DFT results

[DFT-r2SCAN] PdNi6Y12 in Im-3: ΔH_f = -0.3 eV/atom
[DFT (LDA)] ZrLuPSe in R3m: ΔH_f = -1.6 eV/atom
[DFT-HSE06] α-Sr2V2O7 in P-1: ΔH_f = -2.9 eV/atom
[DFT-r2SCAN] Zn5Pd2RhMg2 in P4/mbm: ΔH_f = -0.4 eV/atom
[r2SCAN+rVV10] CdCsAsCl6 in P312: ΔH_f = -1.4 eV/atom
[DFT-HSE06] MoHf4S8Te2 in P3m1 (remark: doubtful: it includes the strain energy of another functional's geometry): ΔH_f = -1.3 eV/atom
[r2SCAN+D3(BJ)] ordered In0.25Al0.75As0.25Sb0.75 in Amm2: ΔH_f = -0.3 eV/atom
[HSE06+D3] chalcostibite CuSbS2: ΔH_f = -0.3 eV/atom; vs measured: formation enthalpy -127 kJ/mol (at 298 K, by electromotive force measurements)
[r2SCAN+rVV10] CsSbS2 in P2_1/c: ΔH_f = -0.9 eV/atom
[TM] ordered GeS1.5Se0.25Te0.25 in R3m (remark: doubtful: it includes the strain energy of another functional's geometry): ΔH_f = -0.2 eV/atom
[SevenNet-l3i5 (machine-learned potential)] SrSbO3 in R-3: ΔH_f = -2.0 eV/atom
[DFT-r2SCAN] Pd2AuGaO5 in Pm: ΔH_f = -0.8 eV/atom
[r2SCAN+rVV10] Hg2GeF6 in R3m: ΔH_f = -2.0 eV/atom
[DFT-r2SCAN] In in R-3m: ΔH_f = 0.0 eV/atom
[DFT-r2SCAN] InAu11Ca in C2/m: ΔH_f = -0.2 eV/atom
[DFT-HSE06] triclinic CaSi2O5: ΔH_f = -3.0 eV/atom; vs measured: formation enthalpy -2483 kJ/mol (by high-temperature oxide melt calorimetry)
[r2SCAN+U] Sr3Co2IrO9 in C2: ΔH_f = -2.0 eV/atom
[DFT-HSE06] AsP3 in R3: ΔH_f = 0.1 eV/atom
[DFT-r2SCAN] TaW8 in I4/mmm: ΔH_f = -0.1 eV/atom
[RPA@r2SCAN] Al2BN2P in Imm2: ΔH_f = -1.0 eV/atom
[r2SCAN+rVV10] C14H28Co3N6O20P4 in P-1: ΔH_f = -0.8 eV/atom
[r2SCAN+rVV10] Bi3In4Mg in P-1: ΔH_f = 0.0 eV/atom
[DFT-r2SCAN] Sn3Ni2La3 in Cmcm: ΔH_f = -0.7 eV/atom
[DFT-r2SCAN] PdNdSb in P6_3/mmc: ΔH_f = -1.2 eV/atom
[DFT-r2SCAN] MoPtPdCu in F-43m: ΔH_f = 0.1 eV/atom
[DFT-r2SCAN] Ni6WTa in Pmm2: ΔH_f = -0.2 eV/atom
[r2SCAN+U] FeCoYO5 in P2_1/c: ΔH_f = -2.2 eV/atom
[DFT-r2SCAN] FeMo3Nb6 in P2_1/m: ΔH_f = 0.0 eV/atom
[r2SCAN+rVV10] ZrFeCl6 in P-31c: ΔH_f = -1.8 eV/atom
[DFT (LDA)] AlMoTiN in P-6m2: ΔH_f = -1.0 eV/atom
[DFT-r2SCAN] Co2Fe0.5Ta0.5Ga in Fm-3m, randomly mixed alloy: ΔH_f = -0.3 eV/atom
[r2SCAN+rVV10] RbK2AgBr5 in Cmc21: ΔH_f = -1.4 eV/atom